According to HSE, C$_{3}$H$_{10}$I$_{3}$NO$_{3}$Pb (C2) has a calculated band gap of 2.82 eV.
In the lab, unstrained PbSnS2 (Pnma) shows an optical gap of 1.05 eV. According to TASK, PbSnS$_{2}$ (Amm2) (ε$_{biax}$ = +1% in the (001) plane) has a calculated band gap of 1.49 eV.
At the HSE level, Tl$_{2}$Ba(SeO$_{3}$)$_{2}$ (R-3m) shows a calculated band gap of 4.65 eV.
According to mBEEF, Lu$_{2}$Ti$_{2}$O$_{7}$ (C2/m) (uniaxially strained by -1.5% along [001]) has a calculated band gap of 4.29 eV.
At the HSE level, Al2GaInSb4 (P-4m2, No. 115) (under 1 GPa) shows a calculated band gap of 1.19 eV.
At the HSE12 level, the (10-11) surface of Fe3Ga2 (R-3m) (13.5 Å film) shows a calculated band gap of 0.00 eV.
Experiment gives undoped InGaO3 (β-Ga2O3 type, C2/m) a band gap of 3.3 eV (approximate). According to HSE, a chemically disordered alloy of InGaO$_{3}$ (R-3c) has a calculated band gap of 3.29 eV.
Measurements on AgCNS (C2/c) find a band gap of 3.4 eV (powder, nanostructure, diffuse reflectance). At the evGW0@r²SCAN level, orthorhombic AgCNS (ε = +2% along [001], all other strain components zero) shows a calculated band gap of 4.03 eV.
At the LAK level, the (11-20) surface of Rb4SSe (R-3m) (11.0 Å film) shows a calculated band gap of 1.88 eV.
According to RS-DDH, Sr$_{2}$LaNbO$_{6}$ (I4/m) has a calculated band gap of 5.22 eV.
According to HSE03, Lu$_{3}$As$_{2}$Se (P-3m1) has a calculated band gap of 0.00 eV.
At the HSE level, Ac$_{2}$AgSbO$_{6}$ (C2/m) shows a calculated band gap of 2.74 eV.
At the r²SCAN level, Mn$_{3}$Sn$_{2}$Ge (P6/mmm) shows a calculated band gap of 0.00 eV.
At the HSE level, LaScAg$_{2}$Sn$_{2}$ (P3m1) shows a calculated band gap of 0.00 eV.
According to r²SCAN, Tl$_{2}$PaF$_{7}$ (C2/c) has a calculated band gap of 3.37 eV.
According to HSE, La3MgAlSe7 (P63) has a calculated band gap of 2.89 eV.
According to r²SCAN+rVV10, C$_{30}$H$_{28}$Cu$_{2}$N$_{6}$O$_{12}$ (P-1) has a calculated band gap of 1.59 eV.
According to HSE, C$_{11}$H$_{16}$O$_{5}$ (P-1) has a calculated band gap of 5.21 eV.
At the r²SCAN+U level, Cs2PuB2O7 (C2/c) shows a calculated band gap of 1.85 eV.
According to GGA-PBEsol, HfSiC$_{2}$ (P3m1) (uniaxially strained by -1% along [0001]) has a calculated band gap of 1.31 eV.
According to HSE, fct FePt has a calculated band gap of 0.00 eV.
At the r²SCAN level, ThMn12-type ZrFe$_{12}$ shows a calculated band gap of 0.00 eV.
Experimentally, Cd0.6Mg0.4Te (alloy, F-43m) has a band gap of 2.35 eV (film, 5 K). At the DD-r²SCANH level, Mg2Cd3Te5 (R3m) (-3% biaxial strain in the (10-10) plane) shows a calculated band gap of 2.29 eV.
According to HSE, PdAuF$_{6}$ (P2$_{1}$/c) has a calculated band gap of 1.72 eV.